Computed values

[r2SCAN+U] tetragonal copper(I) vanadate (I-42m): theoretical bandgap energy = 0.42 eV; vs experimental value: optical gap = 1.17 eV (roughly, at an unstated temperature, by diffuse reflectance, on a powder)
[hybrid DFT (HSE06)] trigonal RbCoGe2O6 (P-31m): theoretical bandgap energy = 4.97 eV
[DFT-PBE] molybdenum, at 7.5 GPa: theoretical bandgap energy = 0.00 eV; vs experimental value: Mo (Im-3m) at ambient pressure: band gap = 0 eV (a metal, no gap)
[DFT-PBE] B2 LaHg: theoretical bandgap energy = 0.00 eV